Reported measurements

formula & method & cell volume \\
\hline
Sr8Ga7 (P213, Z = 4, diffraction) & experiment & 1946 Å³, or 32.43 Å³ per atom \\
Bi2Te3 (tellurobismuthite, R-3m, hexagonal axes, 15 atoms per cell) & experiment & 503.8 Å³, or 33.58 Å³ per atom \\
U4Al7Si5 (I4/mmm, 64 atoms per cell, 293 K, diffraction) & experiment & 1171 Å³, or 18.30 Å³ per atom \\
Na2FeP2H2O6 (Pnma, Z = 4, diffraction) & experiment & 606.8 Å³, or 11.67 Å³ per atom \\